Calculated properties

Formula	Symmetry	System	Theory	Result	experiment
Sc(CN$_2$)F	C2/m	-	HSE06	atomic volume 14.7 A^3/atom	-
Pd$_4$GeSi$_3$	Pm	at the lattice parameters of Ni$_4$GeSi$_3$	PBE	DOS within ~0.2 eV of E$_F$ 0.204 states/eV per atom	-
KAuTe	Pmma	temperature: 600, doping: 20	r2SCAN	transport effective mass of electrons for n = 10²⁰ cm⁻³ at 600 K 0.42 m₀; Fermi surface complexity factor at 600 K for an electron concentration of 10²⁰ cm⁻³ 1.6; maximum n-type power factor along the best axis at 600 K (τ = 10 fs) 26.4 μW/(cm K²); hole m*$_{cond}$ at p = 10²⁰ cm⁻³ and 600 K 0.48 m₀; p-type Fermi surface complexity factor N$_v$*K* at 10²⁰ cm⁻³ and 600 K 4.9; (S²σ)_max for hole doping along the highest-PF axis (CRTA, τ = 10 fs, T = 600 K) 82.7 μW/(cm K²)	-
Rb$_2$ZnO$_2$	I4/mmm	-	r²SCAN+rVV10	net magnetic moment μ 0.00 Bohr magnetons per atom	-
SnSiO$_4$	C2	ε_[010] = +0.8%, uniaxial	LDA	E(ε) − E(0) 0.089 meV per atom; uniaxial stress (+ tensile, − compressive) 0.219 GPa	-
Ge$_2$AsSeCl$_3$	Pm	-	r2SCAN	atomic volume 30.3 A^3/atom	-
barium oxide (BaO)	P6$_3$/mmc	-	PBE	D$_{calc}$ 5.89 g/cc; formation energy with respect to competing phases 64 meV per atom; atomization energy per atom 4.96 eV atom⁻¹	BaO (Fm-3m): cohesive energy = 235 kcal/mol; BaO (cubic, Fm-3m): density = 5.992 g/cm³ (single crystal, 298 K)
K2AlF5	P4/mmm	-	r²SCAN+rVV10	formation enthalpy -3.55 eV atom⁻¹	-
NaLaTc$_2$O$_6$	R32	-	r2SCAN	net magnetic moment μ 0.00 Bohr magnetons per atom	-
Cs2TiAs2O6	R-3m	-	HSE06	net magnetic moment μ 0.00 Bohr magnetons per atom	-
Zr$_2$NiRh$_5$B$_2$	I4/mmm	-	r2SCAN	shear modulus G 61 GPa; Young's modulus of elasticity 169 GPa	-
Cs2KAlP2	Ibam	-	r²SCAN+rVV10	atomic volume 31.4 A^3/atom	-
titanium oxyfluoride (TiOF$_2$)	P$\bar{6}$m2	-	r2SCAN	formation enthalpy -3.53 eV atom⁻¹	-
CsTaO3	Pmma	-	r2SCAN	formation enthalpy -2.76 eV atom⁻¹	-
CaMg$_4$Sb$_2$Te$_2$	P$\bar{3}$m1	-	optB86b-vdW	computed VBM–CBM gap 0.97 eV	-
W$_4$Se$_7$Te	Pm	neutral vacancy on the Se sublattice (site 7 of 7), 24 atoms per supercell, pure elements as reference	MACE-MPA-0+D3(BJ) (machine-learned potential)	formation energy 3.11 eV	-
Nb$_6$SnSb	Pm$\bar{3}$	-	PET-OMAD	thermal pressure coefficient at 300 K from a machine-learning potential 4.05 MPa/K	-
antifluorite sodium selenide	Fm$\bar{3}$m	+1% (111) biaxial strain	PBE+D3(BJ)	atomic volume 25.4 A^3/atom	unstrained Na2Se (Fm-3m): volume = 26.31 Å³/atom (diffraction)
Sr2Cu2NiO2S2	I4/mmm	-	r2SCAN	D$_{calc}$ 5.46 g/cc; atomization energy per atom 4.61 eV atom⁻¹	-
YPtCd$_2$	Cmcm	-	r2SCAN	D$_{calc}$ 9.73 g/cc; formation energy with respect to competing phases 15 meV per atom; atomization energy per atom 3.70 eV atom⁻¹; electronic DOS g(E$_F$) 0.40 per eV per atom	-
Hg$_3$TeI	C2/m	-	rev-vdW-DF2	D$_{calc}$ 8.37 g/cc	-
kotulskite (PdTe)	P63/mmc	+1.5% biaxial strain in the (0001) plane	PET-MAD-S 1.6 (machine-learned potential)	atomic volume 22.2 A^3/atom	unstrained PdTe (P63/mmc): volume = 21.17 Å³/atom (diffraction)
VNbTe$_5$	Amm2	-	PET-OMat-S (machine-learned potential)	lowest zone-center optical phonon frequency (negative if imaginary) 14.19 cm^-1	-
Li$_3$MgPd$_2$Ge$_2$	R$\bar{3}$m	-	r2SCAN	ratio of the second-largest to the largest principal plasma energy 1	-
Hf$_8$O$_{13}$	R$\bar{3}$	at the lattice parameters of Ti$_8$O$_{13}$	r2SCAN	computed VBM–CBM gap 0.32 eV	-
GeH	P-3m1	-	r²SCAN+rVV10	D$_{calc}$ 3.57 g/cc; formation energy with respect to competing phases 111 meV per atom; atomization energy per atom 3.09 eV atom⁻¹	-
L12 yttrium trialuminide	Pm$\bar{3}$m	-	PBEsol	K$_0$ 81 GPa	-
TlSrIO$_6$	P$\bar{6}$c2	-	r2SCAN	formation enthalpy -1.19 eV atom⁻¹	-
zinc-blende silicon carbide	-	+2.4% strain along the [110] axis, no transverse cell relaxation	LDA	direction-averaged hole mass m$_h$ (harmonic mean) 0.499 m₀; E(ε) − E(0) 9.026 meV per atom; uniaxial stress (+ tensile, − compressive) 11.70 GPa	unstrained SiC (3C, F-43m): hole mass = 0.45 m_e
SnSi$_3$	P$\bar{4}$m2	-	r2SCAN	unit-cell parameter a 4.033 Å; cell parameter along the c axis 5.751 Å; D$_{calc}$ 3.603 g/cc; average distance from each atom to its closest neighbor 2.438 Å; shortest bond length from Si to its first coordination sphere 2.397 Å; distance from Si to its farthest first-shell neighbor 2.561 Å	-
Th$_6$PbSnC$_2$	Fm$\bar{3}$m	-	r2SCAN	D$_{calc}$ 10.99 g/cc; atomization energy per atom 6.11 eV atom⁻¹; electronic DOS g(E$_F$) 0.85 per eV per atom	-
potassium fluoroselenite (KSeO$_2$F)	P2$_1$/m	-	HSE06	total (electronic + ionic) dielectric constant 6.1	-